DFT results

- HfTiC₂ [P4/mmm]: PET-OMAD-S (machine-learned potential) standard entropy at 298.15 K 69.32 J/(mol K)
- Ga₂AsSb [R3̄m]: r2SCAN standard entropy at 298.15 K 177.92 J/(mol K)
- NaInO2 [R-3m]: PET-OMAD-S (machine-learned potential) standard entropy at 298.15 K 89.28 J/(mol K)
- LuSc₃N₄ [P4/mmm]: PBEsol standard entropy at 298.15 K 138.48 J/(mol K)
- TaB₂ [R3̄m]: PBEsol standard entropy at 298.15 K 48.99 J/(mol K); vs measured: TaB2 (hexagonal, P6/mmm): standard entropy 46 J/(mol K) (298 K)
- Bi₂O₂Se [I4/mmm], P = 2.5 GPa: PBEsol standard entropy at 298.15 K 164.45 J/(mol K); vs measured: Bi2O2Se (I4/mmm): standard entropy 179.9 J/(mol K) (298 K, temperature dependence of measured decomposition pressure)
- delafossite CuCoO2 [R-3m]: PBEsol standard entropy at 298.15 K 68.28 J/(mol K)
- CsBe₄As₃ [P4/mmm]: PET-OMAD-S (machine-learned potential) standard entropy at 298.15 K 222.88 J/(mol K)
- Co2AlSi2 [P-3m1]: PET-OMAD-S (machine-learned potential) standard entropy at 298.15 K 105.40 J/(mol K)
- HfTaN₂ [P3̄m1]: PBEsol standard entropy at 298.15 K 88.12 J/(mol K)
- BaMg2SbBi [P3m1]: r2SCAN standard entropy at 298.15 K 202.90 J/(mol K)
- Mg₂CdO₃ [P3̄m1]: PET-OMAD-S (machine-learned potential) standard entropy at 298.15 K 113.52 J/(mol K)
- BaPdP [P6₃/mmc]: PET-OMAD-S (machine-learned potential) standard entropy at 298.15 K 122.34 J/(mol K)
- MoNi₂ [P6/mmm]: r2SCAN standard entropy at 298.15 K 86.79 J/(mol K)
- Be₅Sc [P6/mmm]: PET-OMAD-S (machine-learned potential) standard entropy at 298.15 K 75.36 J/(mol K)
- ScInTe₂ [R3̄m]: PET-OMAD-S (machine-learned potential) standard entropy at 298.15 K 182.56 J/(mol K)
- MoSi2-type FeAl₂: PET-OMAD-S (machine-learned potential) standard entropy at 298.15 K 63.09 J/(mol K)
- TiAl [P6₃/mmc]: r2SCAN standard entropy at 298.15 K 53.24 J/(mol K); vs measured: TiAl (P4/mmm): standard entropy 52.3 J/(mol K) (298 K)
- tetragonal HfO₂, P = 5 GPa: r2SCAN standard entropy at 298.15 K 57.96 J/(mol K); vs measured: HfO2 (phase not stated) at ambient pressure: standard entropy 59.44 J/(mol K) (298 K)
- hcp Ca: PET-OMAD-S (machine-learned potential) standard entropy at 298.15 K 42.35 J/(mol K); vs measured: Ca (α, Fm-3m): standard entropy 41.42 J/(mol K) (298.15 K)
- TaSiAs [P4/nmm]: PET-OMAD-S (machine-learned potential) standard entropy at 298.15 K 81.69 J/(mol K)
- Ge3Si [R3m]: PET-OMAD-S (machine-learned potential) standard entropy at 298.15 K 116.40 J/(mol K)
- Sc₂PAs [R3̄m]: PET-OMAD-S (machine-learned potential) standard entropy at 298.15 K 107.32 J/(mol K)
- CuCNTe [R3m]: PET-OMAD-S (machine-learned potential) standard entropy at 298.15 K 126.76 J/(mol K)
- tetragonal ZrOS [P4/nmm]: PBEsol standard entropy at 298.15 K 58.65 J/(mol K)
- ZrTaN₂ [P3̄m1]: PET-OMAD-S (machine-learned potential) standard entropy at 298.15 K 81.96 J/(mol K)
- 2H delafossite AgAlO₂: PBEsol standard entropy at 298.15 K 72.12 J/(mol K)
- RhPt₂ [P3̄m1]: PBEsol standard entropy at 298.15 K 113.40 J/(mol K)
- BaCa₂Bi₂ [P3̄m1]: r2SCAN standard entropy at 298.15 K 231.70 J/(mol K)
- CaSnSe₂ [R3̄m]: LDA standard entropy at 298.15 K 162.68 J/(mol K)
- Mg3BN3 [P4/mmm]: LDA standard entropy at 298.15 K 104.58 J/(mol K)
- hcp Rh [P63/mmc]: LDA standard entropy at 298.15 K 31.57 J/(mol K); vs measured: Rh (Fm-3m): standard entropy 31.51 J/(mol K) (298 K)